| crystal | space group | case | functional | remark | result | experiment |
|---|---|---|---|---|---|---|
| BaAg2S2 | P-3m1 | S vacancy | r²SCAN with HSE06 band edges | further charges may be stable | zero-phonon energy for electron capture at a centre of charge +1 1.27 eV; d_FC (electron capture, initial charge state +1) 0.63 eV; mean energy of the phonons coupled to electron capture by a center of charge +1 15 meV; Huang–Rhys factor S (lower bound, electron capture, q = +1) 41.7; configuration-coordinate crossing-point barrier for electron capture by the +1 charge state 0.16 eV; luminescence peak if a centre of charge +1 captures an electron radiatively 0.64 eV | - |
| La2YPd2 | P4/mbm | - | DFT (r2SCAN) | - | computed band gap 0.00 eV | - |
| Ti2AuZn | I4/mmm, No. 139 | - | DFT (PBEsol) | - | crystal density 9.582 g/cm3; average nearest-neighbor distance 2.771 Å; lattice parameter a 3.919 Å; c 8.080 Å; mean distance between the gold site and the 12 closest atoms 2.800 Å | - |
| Sr3Pd2Ge4 | C2/m | - | DFT (r2SCAN) | - | average Bader charge of Sr 1.42 e; average Bader charge of Pd -0.94 e; average Bader charge of Ge -0.59 e | - |
| YBiO3 | P3m1, No. 156 | (1,1) superlattice | SevenNet-0 (machine-learned potential) | - | E_form -2.35 eV/atom | - |
| CeCu2Ge2 | I4/mmm | (101) surface, ending in Ce over Cu | DFT (r2SCAN) | - | vacuum work function 2.22 eV | - |
| Zn6InGa12 | R-3m, No. 166 | - | DFT (r2SCAN) | - | E_form 0.10 eV/atom | - |
| CoSO4 | Pnma | (011) surface, ending in O over half a plane of Co and O, from the bulk band edges | r²SCAN+U | - | conduction band minimum below the vacuum level 4.57 eV | - |
| LaCu2Ga3 | P6/mmm, No. 191 | (10-10) in-plane biaxial strain of +0.8% | hybrid DFT (HSE06) | - | near-Fermi-level density of states (DOS, window half-width ≈ 0.2 eV) 0.243 states/eV per atom; energy relative to the unstrained structure 1.003 meV per atom; average in-plane stress (tensile positive) 1.281 GPa | - |
| G-phase MnAl12 | - | - | r²SCAN with spin–orbit coupling | - | μ_orb of Mn (spins ∥ a) 0.007 Bohr magnetons | - |
| Ti6RhSe2 | P-62m | - | DFT (r2SCAN) | - | E_form -0.77 eV/atom | - |
| Li2SrSiO4 | P3121 | - | DFT (r2SCAN) | - | powder d_eff 0.12 pm/V; d_max for E(2ω) ∥ E(ω) 0.17 pm/V; nonlinear optical Miller delta δ_M 0.019 pm/V | - |
| Ba9Ge4O | I4/m | - | r²SCAN with spin–orbit coupling | The undoped crystal's own electrons and holes change the coefficient by 10 μV/K or more up to 10¹⁸ per cm³ at 300 K, up to 10²⁰ at 600 K and up to 10²⁰ at 900 K, and the second set's often at heavier doping and lower temperature too. Those values, of which some even have their sign reversed, hang on the gap, and on giving electrons and holes the same relaxation time. r2SCAN usually makes a gap too narrow. HSE06 gives these bands a gap of 0.39 eV | σ_a/τ (undoped, 300 K) 0.0050 ×10¹⁸ per Ω m s; σ_a/τ (undoped, 600 K) 0.35 ×10¹⁸ per Ω m s; σ_a/τ (undoped, 900 K) 1.7 ×10¹⁸ per Ω m s; undoped conductivity σ along lattice vector c divided by scattering time τ at 300 K 0.0053 ×10¹⁸ per Ω m s; undoped conductivity σ along lattice vector c divided by scattering time τ at 600 K 0.41 ×10¹⁸ per Ω m s; undoped conductivity σ along lattice vector c divided by scattering time τ at 900 K 2.0 ×10¹⁸ per Ω m s | - |
| Gd2Po4O11 | C2/c, No. 15 | - | hybrid DFT (HSE06) | - | computed minimum direct energy gap 3.33 eV; computed band gap with SOC 2.54 eV | - |
| Pb2ZnSnTe4 | P4mm | - | PET-OMat-S (machine-learned potential) | - | lowest optical phonon frequency at Γ (imaginary shown as negative) -96.84 cm⁻¹ | - |
| Fm-3m Cu(100) on Pbca PdS2(001) | - | - | r²SCAN+rVV10 | this method failed a lab check: work of separation | separation work 1.30 J/m² | - |
| Pb2CdI6 | P-31m, No. 162 | - | RS-DDH | - | computed band gap 3.29 eV | - |
| KNa2RhF6 | P21/c | - | DFT (r2SCAN) | - | E above hull 43 meV per atom; E_coh 3.94 eV/atom; crystal density 3.49 g/cm3 | - |
| SrHF | Pnma | - | DFT (r2SCAN) | - | minimum strontium–fluorine bond distance d_min 2.50 Å; minimum strontium–hydrogen bond distance d_min 2.52 Å | - |
| CeNi4Al | Cmmm, No. 65 | - | DFT (r2SCAN) | - | lightness in the CIE L*a*b* color space 82; CIELAB red-green coordinate a* 0.00; CIELAB yellow-blue coordinate b* 3; C* value in CIELAB color space 3 | - |
| W4Ge3Si5 | Amm2, No. 38 | aluminum on the silicon site (AlSi) (next to 3 Ge, 2 Si and 5 W), 20% Al doping | hybrid DFT (HSE06) | - | near-Fermi-level density of states (DOS, window half-width ≈ 0.4 eV) 0.201 states/eV per atom | - |
| rock-salt VN | Fm-3m | - | DFT (r2SCAN) | - | root-mean-square displacement of V along one axis at 0 K 0.041 Å; root-mean-square displacement of N along one axis at 0 K 0.050 Å | - |
| Y2Pd5Ga | I4mm | - | DFT (r2SCAN) | - | density of electronic states at ε_F 0.29 per eV per atom | - |
| Cu2Ge | Fm-3m, No. 225 | - | hybrid DFT (HSE06) | - | lowest optical phonon frequency at Γ (imaginary shown as negative) 136.5 cm⁻¹ | - |
| Ca2PbSi3O9 | P-1, No. 2 | - | DFT (r2SCAN) | - | frequency of the most intense IR-active phonon 950 cm⁻¹; highest infrared intensity among the vibrational modes 1240 km/mol; total infrared intensity 10409 km/mol; highest polar LO phonon frequency 1072 cm⁻¹ | - |
| Ag2CO3 | P21/m | - | DD-r²SCANH with spin-orbit coupling | - | computed band gap 2.75 eV | band gap 2.36 eV (monoclinic, powder, UV-vis diffuse reflectance) |
| K2SbO2(PO4) | Pnma, No. 62 | - | r²SCAN shifted to the HSE06 gap | - | refractive index in the long-wavelength limit 1.62; high-frequency relative permittivity 2.64; optical constant n at 589 nm 1.64; birefringence in the long-wavelength limit 0.030; birefringence (λ = 589 nm) 0.031; Abbe number V_d 56 | - |
| Mn2AtBr3 | P-3m1, No. 164 | - | r²SCAN+U+rVV10 | - | E above hull 0.0 meV per atom; crystal density 5.20 g/cm3; ΔH_f (incl. SOC) -1.045 eV/atom | - |
| Ti8C3N | P6_3mc, No. 186 | - | DFT (r2SCAN) | - | resistivity–mean free path product along the worst axis 28.8 ×10⁻¹⁶ Ω m² | - |
| HfZrTi2N4 | Pmm2, No. 25 | - | SCAN | - | computed band gap 0.00 eV | - |
| BeCdGe2P4 | I-4, No. 82 | promethium on the cadmium site (PmCd) | hybrid DFT (HSE06) | 4f levels left out | transition level (+/-) above E_v 1.35 eV; transition level (+/-) below E_c 0.37 eV | - |
| EuIrP | P2_13, No. 198 | - | DFT (r2SCAN) | - | elastic stiffness constant C11 144 GPa; elastic stiffness constant C12 103 GPa; elastic stiffness constant C44 43.1 GPa | - |